Computed values

Ni1 Pt2 Sn1 in P4/mmm, No. 123 by hybrid DFT (HSE06) -> size of the largest magnetic moment inside any nickel atomic sphere 0.91 μB
Ba2 Be1 Np1 S5 in Cmc21, No. 36 by r2SCAN+rVV10 -> calculated bandgap energy 1.42 eV
Bi1 Mg1 O6 Te1 in P-31c, No. 163 by HSE06 + SOC -> Seebeck coefficient S (undoped, DOS scattering, 300 K) 2 μV/K, Seebeck coefficient S (undoped, DOS scattering, 600 K) 8 μV/K, Seebeck coefficient S (undoped, DOS scattering, 900 K) 19 μV/K
Ge1 S1 U1 in P4/nmm, No. 129 by rVV10 -> mean density of states in a window of roughly ±0.2 eV centred on E_F 1.669 states/eV per atom, spin polarization near E_F 78.22 %, largest local spin magnetic moment μ_spin 2.105 μB [measured: ordered moment = 1.26 μB (for U, 4 K, neutron powder diffraction)]
CaPb6Sn2 in Immm by phonons alone in PBEsol, at 300 K -> 300 K mean free path of conduction electrons 2.3 nm
Ti3Sn2O10 in Cmm2 by DFT (r2SCAN) -> m_h* along a 1.6 m_0, b-axis hole effective mass 1.6 m_0, effective mass of holes in the c direction 3.5 m_0
Ag2 Al1 Ga1 Te4(110) surface in I-4, No. 82 by DFT (r2SCAN) (remark: perhaps lowered by a distortion) -> γ_surf 0.47 J m⁻²
TlAgPuCl6 in P-31c by r2SCAN+rVV10 -> electron effective mass m_n* (density of states) 18 m_0, N_c at 300 K 2e+21 cm⁻³, spacing of the two lowest conduction bands in the spin channel of the CBM 0.28 eV, m_h* 2.7 m_0, m_h* (DOS) 3.4 m_0, valence-band effective DOS at 300 K 1.6e+20 cm⁻³
SnGe3O8 in Immm, F on O's site, site 4j at 0.5 0 0.31, in the growth that favours it most by r2SCAN with HSE06 band edges (remark: further charges may be stable) -> formation energy in the +1 charge state with the Fermi level at the valence band maximum -2.31 eV, formation energy in the 0 charge state with the Fermi level at the valence band maximum 0.95 eV
Mg1 O8 Zn7 in Cm, No. 8, Al on the Mg site, at the chemical potential limit most favorable to the defect by r2SCAN with HSE06 band edges (remark: further charges may be stable) -> defect formation energy with E_F halfway between the VBM and CBM -1.11 eV
La1 Pd10 Pt2 in Fmmm, No. 69 by DFT (r2SCAN) -> absorption cross section per unit volume of a small sphere in water from 400 to 700 nm 16 μm²/μm³, absorption cross section per unit volume of a small sphere in water from 700 to 1350 nm 4.1 μm²/μm³
Cu3Si in I4/mmm by DFT (r2SCAN) -> bulk modulus 164 GPa
Be1 C1 N2 in I-4m2, No. 119, As in an interstitial position by r2SCAN, against HSE06's band edges -> donor energy level below the bottom of the conduction band 2.83 eV, acceptor transition level relative to the valence band maximum 2.18 eV, deepest defect transition level, from the nearer of the VBM and CBM 2.18 eV
C1 F1 O3 Rb3 in R-3c, No. 167 by DFT (r2SCAN) -> first moment of the normalized rubidium partial phonon density of states 84 1/cm, first moment of the normalized carbon partial phonon density of states 968 1/cm, first moment of the normalized oxygen partial phonon density of states 437 1/cm, first moment of the normalized fluorine partial phonon density of states 211 1/cm
ZrSe2Cl2, F substituting for Cl in a sheet, 25% F by DFT-LDA (remark: doubtful) -> VBM depth below vacuum 5.98 eV
As1 P1 S2 U2 in P4/nmm, No. 129, (1+1) SL by hybrid DFT (HSE06) (remark: doubtful: it includes the strain energy of another functional's geometry) -> formation energy per atom -1.53 eV/atom
CsCdInI4 in P21/m by r2SCAN+rVV10 -> formation energy per atom -0.95 eV/atom
Ti3AlC2(0001) [P63/mmc] on a Cu2GeSe3(010) [Cc] substrate by r2SCAN+rVV10 -> minimum atom–atom distance between film and substrate 2.48 Å, interface dipole (ID) 0.18 eV
Ac1 Br1 Cl1 F1 in R3m, No. 160 by r2SCAN+rVV10 -> r.m.s. amplitude of thermal vibration of F along the c-axis at T = 298 K 0.207 Å, r.m.s. amplitude of thermal vibration of F transverse to the c-axis at T = 298 K 0.096 Å
Cu2CdSnTe4 in I-42m, F on Te's site by r2SCAN+rVV10 with HSE06 band edges -> trap level E_t − E_v (+/−) 0.34 eV, trap depth E_c − E_t (+/−) 0.36 eV
O9 Pb3 Ti2 Zr1 in Pm, No. 6, +2.4% [001] uniaxial strain by B3LYP -> calculated minimum direct energy gap 3.949 eV
La3 Ni4 Sn2 in C2/m, No. 12 by DFT (r2SCAN) -> 5s-projected electron count per Sn site in the occupied bands 1.3, occupied Sn 5s band centre relative to E_F -7.97 eV, 5p-projected electron count per Sn site in the occupied bands 3.0, occupied Sn 5p band centre relative to E_F -2.75 eV
Ni2W(CN)8 in I4/mcm, neutral W vacancy, W-rich by DFT (r2SCAN) -> E_form 6.32 eV
S1 Te2 Zn3 in C222, No. 21 by HSEsol -> calculated bandgap energy 1.09 eV
O6 Sr1 Te1 Zr1 in P312, No. 149 by DFT-LDA -> harmonic mean of the directional hole effective masses 4.998 m_0
Hf1 V1 Zn4 in F-43m, No. 216 by DFT (r2SCAN) -> magnetization M 0.47 μB/atom
N2 O6 Pd1 in P21/c, No. 14 by r2SCAN+rVV10 -> elastic constant C11 33.8 GPa, elastic constant C12 24.5 GPa, elastic constant C13 21.4 GPa, elastic constant C22 52.0 GPa, elastic constant C23 47.4 GPa, elastic constant C33 84.9 GPa
cubic CaTa2O6, conduction-band electrons by HSE06 + SOC -> max. power factor/τ (Seebeck magnitude ≥ 100 μV/K, T = 300 K) 11 ×10¹⁰ W/(m K² s), max. power factor/τ (Seebeck magnitude ≥ 100 μV/K, T = 600 K) 37 ×10¹⁰ W/(m K² s)
Ag4 Al3 in Immm, No. 71 by HISS -> volume per atom 16.6 Å3/atom
LaCo12B6 in R-3m by DFT (PBEsol) -> aggregate shear-wave velocity V_S 4.057 km/s, elastic Debye temperature θ_D 628.5 K
ZnC2O4·4H2O in P3121, No. 152 by r2SCAN+rVV10 -> bulk modulus 20 GPa
In2Sb2S3Te3 in R-3m by r2SCAN+D3(BJ) (remark: without LO-TO splitting) -> top zone-centre optical mode 255 1/cm